Simulation summary

Crystal; Symmetry; System; measured; Functional; Volume [Å³ per atom]
LaPt2Al2; P4/nmm; -; -; r²SCAN; 19.5
NaIn3Sb2Te2; P-4m2; -; -; PET-MAD-S 1.6 (machine-learned potential); 36.7
Hf4NiZn; Cmmm; -; -; MACE-MPA-0 (machine-learned potential); 18.9
Y1.25Zr3.75Ge3; P63/mcm; random solid solution; -; r²SCAN; 21.0
TlAgNpCl6; P-31c; -; -; r2SCAN+U; 32.5
CaRh3SnGe; P-6m2; -; -; r²SCAN; 18.4
LiZnAlP2; I212121; -; -; r2SCANh; 17.5
Mg8Rh4B; Fd-3m; -; -; r²SCAN; 17.2
NaGa4; I4/mmm; -; volume = 19.96 Å³/atom (diffraction); r²SCAN; 19.6
ordered CdSiAs1.5P0.5; C2; -; -; r²SCAN; 23.2
CdNiC2O6; R-3; -; -; GGA-PBEsol; 10.0
ordered Al0.25Ga0.75SF; P3m1; -; -; r2SCAN+D3(BJ); 19.1
BaWC2; P1; -; -; r2SCAN+rVV10; 19.6
Hf11Ni4Zn9; Cmmm; -; -; r²SCAN; 16.9
La6Ga2Si; Immm; -; -; r²SCAN; 30.8
Ca2AuCu; Amm2; -; -; LDA; 22.7